DFT results

We ran DD-RSH-CAM on a fluorine-on-oxygen antisite defect in BiCCaFO₄ (space group #54) (Wyckoff 4d, x = 0.25, y = 0, z = 0.0) (remark: The perfect crystal gains by a distortion that a defect or a carrier set off in another calculation, so it is probably unstable at 0 K, and these numbers are for the undistorted form) and found that its (+/-) charge transition level above the VBM is 4.74 eV and its (+/-) charge transition level below the CBM is 0.85 eV. When holes in O₃ZnZr (space group #167) is calculated with r2SCAN + SOC, the highest power factor normalised by the relaxation time at room temperature is 21 ×10¹⁰ W/(m K² s), the highest power factor normalised by the relaxation time at 600 K is 51 ×10¹⁰ W/(m K² s) and the highest power factor normalised by the relaxation time at 900 K is 67 ×10¹⁰ W/(m K² s). We ran r2SCAN meta-GGA on MnPd4Al3 (space group R-3m) and found that its imaginary part of the interband dielectric function at 0.5 eV is 57, its imaginary part of the interband dielectric function at 0.75 eV is 25, its imaginary part of the interband dielectric function at 1 eV is 14, its imaginary part of the interband dielectric function at 1.25 eV is 7.5, its imaginary part of the interband dielectric function at 1.5 eV is 5.4 and its imaginary part of the interband dielectric function at 2 eV is 7.1. We ran r2SCAN meta-GGA on Ga₂Pt₂Sc (space group #11) and found that its DOS at the Fermi level is 0.32 per eV per atom. We ran r2SCAN+rVV10 on SrBiCuTe3 (space group P21/m) and found that its valence-band separation Ev1 − Ev2 is 0.38 eV. When CF-type Al₂CaO₄ ((001) biaxial strain, ε = +3%) is calculated with r2SCAN meta-GGA, the cell length a is 9.182 Å, the b-axis lattice constant is 2.954 Å, the c is 10.13 Å, the D_calc is 3.820 g cm⁻³, the nearest-neighbor distance averaged over all atoms is 1.982 Å and the smallest first-neighbour distance of oxygen is 1.866 Å. In the lab, Al2CaO4 (Pnma) shows a = 8.92, b = 2.871, c = 10.316 Å (powder, X-ray diffraction, on the paper's own axes). In the lab, unstrained Al2CaO4 (phase not stated) shows a density of 2.981 g/cm³ (298 K, monoclinic). We ran HSE06 hybrid DFT on a chlorine interstitial in a-Al₄₂.₈₆O₄₂.₈₆N₁₄.₂₉ (site-averaged) (remark: this method missed its lab check in oxides; a learned potential made the glass; only 3 of 6 sites gave a value) and found that its vertical level position in the gap measured from EV, charge change +1 to 0 is 4.88 eV and its vertical CTL (+1 → 0) depth from the CBM is -0.21 eV. We ran r2SCAN meta-GGA on LaAu3 (space group P63/mmc) and found that its computed energy gap is 0.0 eV. When SeTa₂ (space group #129) is calculated with SCAN+rVV10, the electronic density of states near the Fermi level (within about 0.2 eV) is 0.590 states/eV per atom. We ran HSE06 hybrid DFT on a neutral gallium-on-phosphorus antisite defect (site 2 of 2) in Ga₃InP₂Sb₂ (space group #160) (cell size N_atoms = 32) and found that its computed E_gap (HOMO-LUMO) is 0.000 eV. When a-Al₀.₅₆Hf₀.₃₃Si₀.₁₁O₀.₆₉N₀.₆₉ is calculated with r2SCAN+rVV10 (remark: a learned potential made the glass; this method failed its lab check; its conductivities tend to be low), the κAF at room temperature is 0.855 W/(m·K) and the thermal diffusivity α at room temperature is 0.370 mm²/s. We ran r2SCAN+rVV10 on C₅H₅NO₅S (space group #19) and found that its valence-band separation Ev1 − Ev2 is 0.00 eV. We ran r2SCAN with HSE06 band edges on oxygen-site fluorine in MgO₄Se (space group #62) (on the 8d position, fractional coordinates 0.12, 0.05, 0.33) and found that its zero-phonon line for hole capture in charge state 0 is 2.94 eV, its lattice reorganization energy λ (h⁺ capture, initial q = 0) is 1.94 eV, its mean phonon energy ħω for hole capture at q = 0 is 45 meV, its lower bound on the Huang–Rhys factor S for hole capture in charge state 0 is 42.8, its classical barrier ΔEb for non-radiative hole capture in the 0 charge state is 0.13 eV and its peak photon energy emitted if hole capture by the 0 charge state is radiative is 1.01 eV. We ran DFT (PBEsol) on the (10-12) surface of Ti2Fe2GaC3 (space group P63/mmc) (no spin) and found that its surface energy σ is 2.3 J/m². When Ru₄Y₅Zn (space group #123) is calculated with r2SCAN meta-GGA, the shortest Y–Ru bond length is 2.89 Å and the shortest Y–Zn bond length is 3.10 Å. We ran r2SCAN meta-GGA on BiGa₂Mg (space group #123) (remark: metallic, and in good metals electrons carry most of the heat) and found that its bulk/shear modulus ratio is 7.08, its longitudinal acoustic velocity is 2.84 km/s, its shear-wave speed cs is 0.98 km/s, its average sound velocity is 1.11 km/s, its Debye temperature is 117 K and its glass limit of κ_lat is 0.33 W/(m·K). We ran r2SCAN meta-GGA on Mo₅Ta₆Zn (space group #71) and found that its Ta 5d PDOS per atom integrated over occupied states is 3.9, its normalized first moment of the occupied Ta 5d projected density of states about EF is -2.18 eV, its Mo 4d PDOS per atom integrated over occupied states is 5.4, its normalized first moment of the occupied Mo 4d projected density of states about EF is -2.09 eV, its Zn 3d PDOS per atom integrated over occupied states is 9.9 and its normalized first moment of the occupied Zn 3d projected density of states about EF is -7.27 eV. We ran r2SCAN+rVV10 and r2SCAN on MgGaAlTe2Se2 (space group P1) and found that its position of the strongest infrared absorption band is 243 cm⁻¹, its infrared intensity IIR of the strongest IR-active phonon is 371 km/mol, its total integrated IR intensity is 1917 km/mol and its highest polar LO phonon frequency is 368 cm⁻¹. When orthorhombic CuTe(001) on wurtz-stannite Cu₂HgSiSe₄(010) is calculated with r2SCAN+rVV10, the shortest nearest-neighbor distance across the interface is 3.76 Å and the interfacial dipole shift is -0.07 eV. When Cs₂Na₂Se₄U (space group #12) is calculated with r2SCAN+rVV10, the Cs 5p PDOS per atom integrated over occupied states is 6.0, the occupied Cs 5p band center relative to the valence band maximum is -8.79 eV, the U 6d PDOS per atom integrated over occupied states is 2.3, the U 5f PDOS per atom integrated over occupied states is 2.9, the occupied U 5f band center relative to the valence band maximum is -0.56 eV and the Se 4p PDOS per atom integrated over occupied states is 4.9. We ran r2SCAN+rVV10 on a-HfO₂–Al₂O₃–SiO₂–Y₂O₃ (40.8 mol% HfO₂, 19.7 mol% Al₂O₃, 27.6 mol% SiO₂, 11.8 mol% Y₂O₃) (remark: a learned potential made the glass) and found that its high-frequency dielectric constant ε∞ is 3.34 and its static permittivity εs is 12.7. When Co₂GeZr (space group #225) is calculated with r2SCAN meta-GGA, the μ_0M_s is 0.42 T and the spin polarization at EF is 100 %. When Ba₃NP (space group #194) is calculated with GW (G0W0@r2SCAN), the computed minimum direct energy gap is 1.54 eV, the Z(VBM) is 0.73, the renormalisation factor Z at the conduction-band minimum is 0.78, the bandgap calculated with spin–orbit coupling (SOC) is 1.53 eV and the computed minimum vertical band gap in the presence of SOC is 1.53 eV. When a calcium self-interstitial in Ca₅S₆Sr (space group #12) (at the chemical potential limit most favorable to the defect) is calculated with r2SCAN with HSE06 band edges (remark: further charges may be stable), the ΔHf (EF = E_VBM + Eg/2) is 1.71 eV. We ran r2SCAN meta-GGA on a (010) slab of BiTi₂Zr (space group #63) and found that its work function φ is 3.9 eV. When InAlSe3 (space group P61) is calculated with r2SCAN+rVV10, the ab-plane hole mass is 4.2 mₑ and the hole effective mass along [001] is 0.75 mₑ. When GePt₂Y (space group #62) is calculated with r2SCAN meta-GGA, the imaginary part of the interband dielectric function at 3 eV is 13 and the imaginary part of the interband dielectric function at 5 eV is 8.6. When CsUTe2Cl (space group P21/m) is calculated with r2SCAN+rVV10, the effective electron mass in the b direction is 2.9 mₑ and the me* along [101] is 31 mₑ. When a neutral nickel-on-cobalt antisite defect in CoLaNi (space group #187) (cell size N_atoms = 24) is calculated with r2SCAN meta-GGA (remark: doubtful: the average over energy may be far from the value at the Fermi level itself, and can even change the other way), the electronic density of states near the Fermi level (within about 0.4 eV) is 0.916 states/eV per atom. We ran r2SCAN+D3(BJ) on AgAuS (space group P21/m) (-1% biaxial strain in the (100) plane) and found that its volume per atom is 22 Å3/atom. We ran HSE06 hybrid DFT on GeHfO₇SiSn (space group #1) (-1.2% [001] uniaxial strain) and found that its computed energy gap is 4.1 eV. When GeS₅Sr₂Zr (space group #36) is calculated with r2SCAN meta-GGA, the E_above_hull is 121 meV per atom, the cohesive energy is 4.78 eV atom⁻¹ and the D_calc is 3.74 g cm⁻³.